Within DFT-r2SCAN, KNa2BN2 [I4/mmm] is found to have a computed bandgap energy of 2.46 eV. Within r²SCAN with HSE06 band edges, a Bi monovacancy in monoclinic Bi6MgO16S2 [C2] (4c site (0.16, 0.58, 0.99), most favorable growth conditions for this defect) is found to have a defect formation enthalpy with the Fermi energy at midgap of 2.04 eV. orthorhombic Co3W [Pmmn] was studied in DFT-r2SCAN, where its mean on-site force constant Φ_ii of W equals 213 N/m and its mean on-site force constant Φ_ii of Co equals 179 N/m. Within r²SCAN+rVV10 shifted to the HSE06 gap, monoclinic Ag2BaSiSe3S [Cm] is found to have a computed onset–gap separation (E_onset − E_gap) of 1.27 eV, a direct-transition absorption onset at α = 10 × 10⁴ cm⁻¹ of 3.24 eV, a direct absorption coefficient at 589 nm of 0.00 per μm and an ideal solar cell efficiency for a 0.5 μm thick absorber with direct absorption only of 4.6 %. Within DFT-HSE06, tetragonal PbGeTe4 [I422] ((001) in-plane biaxial strain of +1%) is found to have an average DOS within approximately ±0.2 eV of the Fermi level of 0.078 states/eV per atom, a ΔE vs. the undeformed cell of 1.735 meV atom⁻¹ and a ⟨σ_∥⟩ (tension positive) of 0.901 GPa. Fm-3m Au(111) on P63/mmc InSe(0001) was studied in r²SCAN+rVV10 (remark: this method failed a lab check: work of separation), where its W_sep equals 0.564 J/m^2. Within DFT-r2SCAN, hexagonal Ga2Pd3Y [P63/mmc] is found to have a minimum palladium–gallium bond distance d_min of 2.57 angstrom and a minimum yttrium–palladium bond distance d_min of 2.97 angstrom. Within PET-OMat-S (machine-learned potential), cubic BAs [F-43m] (+0.8% uniaxial strain along [110]) is found to have a lowest ω_opt(Γ) (< 0 if imaginary) of 678.1 cm-1. Within DFT-r2SCAN, tetragonal Sn2Rh2Sr [P4/nmm] is found to have a mean atomic volume of 22.2 Å3/atom. Within a Pourbaix diagram (r²SCAN, with tabulated energies of ions and oxides), monoclinic Ti4CN3 [C2/m] is found to have a mole fraction of constituent elements other than O and H leached or evolved as gas at 0 V, pH 0 of 100 %, a PBR based on oxygen-containing solid products (pH 0, 0 V) of 0.0 and a ΔG_pbx (pH 0, 0 V) of 1.29 eV atom⁻¹. orthorhombic NbRbTeO6 [Imma] was studied in DFT-r2SCAN, where its average QTAIM charge of Rb equals 0.92 e, its average QTAIM charge of Nb equals 2.94 e, its average QTAIM charge of Te equals 3.53 e and its average QTAIM charge of O equals -1.23 e. Within perturbation theory (r²SCAN), rhombohedral InGeAsSe [R3m] (temperature: 300, bands: hse06, carriers: electrons, doping: 19) is found to have a high-frequency dielectric constant used as input to AMSET of 9.7. orthorhombic CoOF [Pmn21] was studied in DFT-HSE06, where its computed direct band gap equals 3.21 eV. Within DFT-r2SCAN, trigonal Bi2AuRh [P-3m1] is found to have a shear modulus G of 24.6 GPa, a modulus of elasticity of 68.1 GPa, a ν of 0.38, a density ρ of 12.7 g/cm³, a bulk modulus (K) of 95.4 GPa and a universal anisotropy factor A_U of 0.60. A neutral Zn-on-Sn antisite (4-fold site) in CaZn2Sn2 [P4/nmm] (30-atom cell, from the pure elements) was studied in DFT-HSE06 (remark: doubtful: it includes the strain energy of another functional's geometry), where its ΔE_f equals -0.25 eV. Within DFT-r2SCAN, orthorhombic AlZn2AuCa [Imm2] is found to have a width of the photon-energy range with hyperbolic dispersion of 0.00 eV and a mean imaginary part of the interband dielectric function from 800 to 2500 nm of 26. Within DFT-HSE06, orthorhombic Cu4RaSe3 [Cmcm] is found to have a computed bandgap energy of 0.79 eV. orthorhombic In2CaAs [Amm2] was studied in r²SCAN+rVV10, where its V_zz(Ca) equals 3.48 ×10²¹ V/m², its asymmetry parameter of the electric field gradient at Ca equals 0.00, its magnitude of the Ca quadrupole coupling constant equals 3.43 MHz, its position of the highest-frequency peak in the calcium NQR spectrum equals 0.735 MHz, its V_zz(As) equals 16.1 ×10²¹ V/m² and its asymmetry parameter of the electric field gradient at As equals 0.68. Within r²SCAN+U, apatite-type Mn3Ba5O12F is found to have a mean atomic volume of 16.9 Å3/atom. Within DFT-r2SCAN, orthorhombic Mo3Y2O12 (010) [Pbcn] (top layer 2 O, then 2 O, Mo and 2 Mo) is found to have an occupied surface-state energy relative to the VBM of 2.10 eV and a tensile surface stress τ averaged over in-plane directions of 0.1 N/m. The (001) surface of Nb12WO33 [C2] was studied in DFT-r2SCAN (remark: may be polar), where its specific surface energy equals 1.24 J/m^2. cubic Pb7In8Sr21 [Fm-3m] was studied in DFT-r2SCAN, where its lead 6p occupation number per atom equals 4.3 and its DOS-weighted average of E − E_F over occupied Pb 6p states equals -0.77 eV. tetragonal Al5CoCu4 [P4/mmm] was studied in DFT-PBEsol, where its net magnetization equals 0.04 Bohr magnetons per atom. rhombohedral TiHfC2 [R-3m] was studied in r²SCAN, from the Fermi surface, where its average plasma frequency equals 3.79 eV. hexagonal AuHf4C2S [P-6m2] was studied in DFT-PBEsol, where its K_0 equals 180 GPa. tetragonal VLaO4 [I41/a] was studied in DFT-r2SCAN, where its rms atomic displacement of lanthanum per Cartesian direction at 298 K equals 0.076 angstrom, its rms atomic displacement of vanadium per Cartesian direction at 298 K equals 0.070 angstrom and its rms atomic displacement of oxygen per Cartesian direction at 298 K equals 0.096 angstrom. Within rVV10, V3B2 [P4/mbm] is found to have an average DOS within approximately ±0.4 eV of the Fermi level of 0.405 states/eV per atom. Holes in TlHgCl3 [Pnma] was studied in HSE06 with spin–orbit coupling, where its 300 K Seebeck coefficient when doped to 1e+18 carriers per cubic centimeter equals 614 μV K⁻¹, its 300 K Seebeck coefficient when doped to 1e+19 carriers per cubic centimeter equals 416 μV K⁻¹, its 300 K Seebeck coefficient when doped to 1e+20 carriers per cubic centimeter equals 221 μV K⁻¹ and its 300 K Seebeck coefficient when doped to 1e+21 carriers per cubic centimeter equals 63 μV K⁻¹. Within DFT-r2SCAN, ZrW2O8 [Pmn21] is found to have an elastic stiffness C44 of 43.0 GPa, an elastic stiffness C55 of 12.6 GPa and an elastic stiffness C66 of 31.3 GPa. tetragonal AlCs8O4 [I-42m] was studied in DFT-r2SCAN (remark: the magnetic order is undecided), where its maximum local magnetic moment equals 0.01 μ_B, its magnetization equals 0.01 T and its Fermi-level spin polarization magnitude equals 3 %. Within r²SCAN+SOC, hexagonal AuSrP (11-20) [P-6m2] (film thickness 4.3 Å) is found to have a conduction band minimum below the vacuum level of 2.67 eV. Within DFT-r2SCAN, orthorhombic Au6Ca5Sr [Cmmm] (remark: metallic, and in good metals electrons carry most of the heat) is found to have a ratio of bulk to shear moduli (K/G) of 2.51, a compressional wave velocity of 3.11 km s⁻¹, a sound velocity v_T (shear mode) of 1.59 km s⁻¹, an average sound velocity of 1.78 km s⁻¹, a Debye temperature θ_D of 183 K and a κ_min of 0.42 W/(m K).